Computed values

Compound & Symmetry & Case & Method & Remark & Result & lab value \\
\hline
Cu2Ir7Y2La & R-3m, no. 166 & 193Ir Mössbauer spectrum & r²SCAN & - & average Mössbauer isomer shift (IS) referenced to iridium metal 1.06 mm/s & - \\
germanium(II) iodide & R-3m, no. 166 & - & LDA & - & calculated energy gap 1.8 eV & GeI2 (P-3m1): band gap = 2.59 eV (optical measurement) \\
Sn3Ni2 & P63/mmc, no. 194 & - & r²SCAN & - & imaginary dielectric function ε_2 (interband only) at 3 eV 13; imaginary dielectric function ε_2 (interband only) at 5 eV 7.7 & - \\
Ni2Fe3Mn2 & I4mm, no. 107 & - & PBEsol & doubtful & lattice parameter along the a axis 2.435 Å; unit-cell parameter c 24.60 Å; density ρ 8.988 g/cm^3; average nearest-neighbor distance ⟨d_NN⟩ 2.425 Å & - \\
CsLaTe2 & R3m & - & M05 & - & calculated smallest valence-to-conduction band gap at the same k-point 3.751 eV & - \\
C15H14InNOS & P-1, no. 2 & - & r2SCAN+rVV10 & - & nitrogen 2p occupation number per atom 3.5; nitrogen 2p band centre (filled states only, valence band top at zero) -5.01 eV; hydrogen 1s occupation number per atom 0.7; hydrogen 1s band centre (filled states only, valence band top at zero) -6.01 eV; indium 5s occupation number per atom 0.9; indium 5s band centre (filled states only, valence band top at zero) -4.78 eV & - \\
potassium tetrahydrogallate & Pnma, no. 62 & - & r²SCAN & - & hydrogen 1s occupation number per atom 1.2; hydrogen 1s band centre (filled states only, valence band top at zero) -1.45 eV & - \\
Be2GeSiP4 & I-4 & - & r²SCAN & - & C16 0.3 GPa & - \\
PdS2O8 & C2/m, no. 12 & at 600 K & r2SCAN+rVV10 & - & cubic-to-harmonic force ratio in percent at classical thermal displacements 19 & - \\
AlInCd2Cs2Te6 & C2, no. 5 & - & HSE06 & - & calculated smallest direct band-gap energy E_g,dir 2.21 eV; density ρ 4.81 g/cm^3; energy above the lowest-energy combination of other phases 6 meV/atom & - \\
In2Pd9Ni & P4/mmm, no. 123 & - & r²SCAN & - & ΔE_f -0.3 eV atom⁻¹ & - \\
AlZn2LiSe4 & I-42m, no. 121 & - & SCAN & doubtful: it includes the strain energy of another functional's geometry & ΔE_f -1.0 eV atom⁻¹ & - \\
NiCoB2 & Amm2, no. 38 & - & r2SCAN+rVV10 & - & cell volume per atom 8 Å³/atom & - \\
Ta4GeSiN2 & P-6m2, no. 187 & on the lattice of V4GeSiN2 & N12 & - & near-Fermi-level density of states (DOS, window half-width ≈ 0.2 eV) 0.480 states/eV per atom & - \\
ZnSiAsP & I212121, no. 24 & V_Si & r2SCAN with HSE06 band edges & further charges may be stable & unpaired electron number in the q = +2 state 0.00; unpaired electron number in the q = +1 state 1; unpaired electron number in the q = 0 state 0.00; unpaired electron number in the q = -3 state 1 & - \\
Ga2AuCuTe4 & I-4, no. 82 & - & r2SCAN+rVV10 & - & C16 0.2 GPa & - \\